- Nb4C2SbS (No. 187): DFT (r2SCAN) energy above the convex hull 39 meV/atom, atomisation energy per atom 6.52 eV atom⁻¹, total DOS at the Fermi energy 0.45 per eV per atom, bare Sommerfeld coefficient 8.48 mJ/(mol K²), mass per unit volume 7.69 g cm⁻³, formation energy with SOC -0.712 eV atom⁻¹
- Pd14SnSb (P4/mmm): DFT (r2SCAN) energy above the convex hull 22 meV/atom, atomisation energy per atom 4.19 eV atom⁻¹, total DOS at the Fermi energy 0.77 per eV per atom, bare Sommerfeld coefficient 29.1 mJ/(mol K²), mass per unit volume 11.6 g cm⁻³, formation energy with SOC -0.232 eV atom⁻¹
- NaNiTl2F6 (I4/mmm), on the lattice of NaPdTl2F6: PBEsol+DMFT Sommerfeld coefficient 8.33 mJ/(mol K²)
- Rh-Pt-Cu compound RhPt4Cu7 (No. 164): DFT (r2SCAN) energy above the convex hull 53 meV/atom, atomisation energy per atom 4.72 eV atom⁻¹, total DOS at the Fermi energy 0.47 per eV per atom, bare Sommerfeld coefficient 13.3 mJ/(mol K²), mass per unit volume 13.93 g cm⁻³, formation energy with SOC -0.098 eV atom⁻¹
- Ba3Fe2NbO9 (P-3m1): r2SCAN+U CV at 50 K 51 J/(mol K), CV at 100 K 147 J/(mol K), CV at 200 K 266 J/(mol K), CV at 298 K 315 J/(mol K), CV at 600 K 357 J/(mol K), CV at 1000 K 368 J/(mol K)
- Sc3Sb2S (No. 164): r2SCAN, harmonic, at constant volume CV(298 K) from r2SCAN harmonic phonons 140.4 J/(mol K)
- chromium titanium selenide Cr2TiSe6 (No. 12): r2SCAN+rVV10 energy above the convex hull 44 meV/atom, atomisation energy per atom 4.03 eV atom⁻¹, total DOS at the Fermi energy 0.43 per eV per atom, bare Sommerfeld coefficient 9.18 mJ/(mol K²), mass per unit volume 5.39 g cm⁻³
- chromium vanadium tungsten nitride CrV2WN4 (No. 187), +3% uniaxial strain along [0001], other dimensions held: PBEsol+DMFT Sommerfeld coefficient 19.040 mJ/(mol K²)
- amorphous Zr44La22Si20Hf14 oxide: r2SCAN+rVV10 (remark: a learned potential made the glass) vibrational entropy at 300 K 2.35 k_B per atom, E_ZPE 71.8 meV/atom
- Sn5Te7 (C2/m): r2SCAN+rVV10 energy above the convex hull 42 meV/atom, atomisation energy per atom 3.11 eV atom⁻¹, total DOS at the Fermi energy 0.36 per eV per atom, bare Sommerfeld coefficient 10.2 mJ/(mol K²), mass per unit volume 6.34 g cm⁻³, formation energy with SOC -0.197 eV atom⁻¹
- antifluorite Mg2Ge (Fm-3m): DFT (r2SCAN) softest optical mode frequency at q = 0 (negative if unstable) 221.8 cm^-1, linear CTE α_avg (300 K) 14.29 ×10⁻⁶ K⁻¹, average Grüneisen parameter at 300 K 1.361, CP(T = 300 K) 70.20 J/(mol K), entropy at 298.15 K 86.04 J/(mol K); vs measured: linear thermal expansion coefficient = 15 10⁻⁶/K (300 K, quoted from Chung et al.), Grüneisen parameter = 1.46 (polycrystal, 295 K, macroscopic value from thermal expansion and calorimetry), heat capacity = 16.62 cal/(mol K) (298 K), standard entropy = 20.67 cal/(mol K) (298 K)
- BaB2C16 (Cmmm): r2SCAN, quasi-harmonic to first order, at constant pressure, with the electrons' part, if any Cp(300 K) from r2SCAN 184 J/(mol K)
- vanadium aluminum nitride V3AlN (No. 63): PBEsol+DMFT Sommerfeld coefficient 12.955 mJ/(mol K²)
- lithium cerium silicide LiCeSi2 (No. 62): DFT (r2SCAN) energy above the convex hull 0.0 meV/atom, atomisation energy per atom 4.35 eV atom⁻¹, total DOS at the Fermi energy 0.41 per eV per atom, bare Sommerfeld coefficient 3.92 mJ/(mol K²), mass per unit volume 4.21 g cm⁻³
- lanthanum iridium oxide La3Ir3O11 (No. 201): DFT (r2SCAN) CV at 50 K 61 J/(mol K), CV at 100 K 143 J/(mol K), CV at 200 K 267 J/(mol K), CV at 298 K 333 J/(mol K), CV at 600 K 396 J/(mol K), CV at 1000 K 413 J/(mol K)
- erbium copper germanide ErCu2Ge2 (No. 139): DFT (r2SCAN) CV at 50 K 43.0 J/(mol K), CV at 100 K 84.5 J/(mol K), CV at 200 K 111.5 J/(mol K), CV at 298 K 118.5 J/(mol K), CV at 600 K 123.0 J/(mol K), CV at 1000 K 124.0 J/(mol K)
- Mg-Rh-Al compound MgRh2Al (No. 123): DFT-PBEsol softest optical mode frequency at q = 0 (negative if unstable) 132.3 cm^-1, linear CTE α_avg (300 K) 9.486 ×10⁻⁶ K⁻¹, in-plane (⊥ c) coefficient of linear thermal expansion at 300 K 9.492 ×10⁻⁶ K⁻¹, linear expansion coefficient α∥c at 300 K 9.472 ×10⁻⁶ K⁻¹, average Grüneisen parameter at 300 K 1.796, CP(T = 300 K) 91.48 J/(mol K)
- gamma AlTi: PBEsol+DMFT Sommerfeld coefficient 5.834 mJ/(mol K²)
- barium tin oxide BaSn2O5 (No. 65): PET-MAD, harmonic, on a structure that the potential relaxed and DFT didn't ω_upper/ω_lower of the lowest phonon gap (MLIP, 1 if none) 1, vibrational zero-point energy calculated with a machine learning force field 59.8 meV/atom, MLIP vibrational entropy S_vib at 298 K 173.6 J/(mol K)
- PdYAsP (No. 129): PBEsol+DMFT Sommerfeld coefficient 7.304 mJ/(mol K²)
- Ti2TaNi2Al5 (P4/mbm): DFT (r2SCAN) energy above the convex hull 104 meV/atom, atomisation energy per atom 4.92 eV atom⁻¹, total DOS at the Fermi energy 0.65 per eV per atom, bare Sommerfeld coefficient 15.3 mJ/(mol K²), mass per unit volume 5.99 g cm⁻³, formation energy with SOC -0.455 eV atom⁻¹
- Zr-Pt compound Zr9Pt11 (No. 87): DFT (r2SCAN) energy above the convex hull 98 meV/atom, atomisation energy per atom 6.78 eV atom⁻¹, total DOS at the Fermi energy 0.57 per eV per atom, bare Sommerfeld coefficient 26.8 mJ/(mol K²), mass per unit volume 13.29 g cm⁻³, formation energy with SOC -1.080 eV atom⁻¹
- PdCuAg2 (Pmma): DFT (r2SCAN) energy above the convex hull 58 meV/atom, atomisation energy per atom 3.46 eV atom⁻¹, total DOS at the Fermi energy 0.26 per eV per atom, bare Sommerfeld coefficient 2.40 mJ/(mol K²), mass per unit volume 10.49 g cm⁻³
- Y-Co-Ga compound Y3CoGa (No. 12): DFT (r2SCAN) energy above the convex hull 93 meV/atom, atomisation energy per atom 4.27 eV atom⁻¹, total DOS at the Fermi energy 0.58 per eV per atom, bare Sommerfeld coefficient 6.85 mJ/(mol K²), mass per unit volume 5.42 g cm⁻³
- IrPt4 (R-3m): DFT (r2SCAN) energy above the convex hull 32 meV/atom, atomisation energy per atom 5.94 eV atom⁻¹, total DOS at the Fermi energy 1.58 per eV per atom, bare Sommerfeld coefficient 18.60 mJ/(mol K²), mass per unit volume 21.43 g cm⁻³, formation energy with SOC 0.033 eV atom⁻¹
- scandium iridium cobalt germanide ScIrCoGe (No. 216), at 10 GPa: PBEsol+DMFT Sommerfeld coefficient 27.736 mJ/(mol K²)
- Ru-Mn compound Ru5Mn3 (No. 139): PBEsol+DMFT (remark: not the ground state) Sommerfeld coefficient 65.808 mJ/(mol K²)
- Cu3TeS (No. 11): r2SCAN+rVV10 energy above the convex hull 78 meV/atom, atomisation energy per atom 3.69 eV atom⁻¹, total DOS at the Fermi energy 0.55 per eV per atom, bare Sommerfeld coefficient 6.55 mJ/(mol K²), mass per unit volume 6.43 g cm⁻³, formation energy with SOC -0.089 eV atom⁻¹
- lanthanum germanide La2Ge (No. 62): DFT (r2SCAN) energy above the convex hull 34 meV/atom, atomisation energy per atom 4.65 eV atom⁻¹, total DOS at the Fermi energy 0.67 per eV per atom, bare Sommerfeld coefficient 4.74 mJ/(mol K²), mass per unit volume 6.15 g cm⁻³
- rubidium palladium oxide Rb3Pd2O6 (No. 148): DFT (r2SCAN) energy above the convex hull 0.0 meV/atom, atomisation energy per atom 3.50 eV atom⁻¹, total DOS at the Fermi energy 0.26 per eV per atom, bare Sommerfeld coefficient 6.6 mJ/(mol K²), mass per unit volume 4.79 g cm⁻³
- Au-Co-Sn compound Au2CoSn (No. 216): PBEsol+DMFT Sommerfeld coefficient 29.472 mJ/(mol K²)
- Co-Ag-Ru-Al compound Co4AgRuAl4 (No. 10): PBEsol+DMFT Sommerfeld coefficient 97.07 mJ/(mol K²)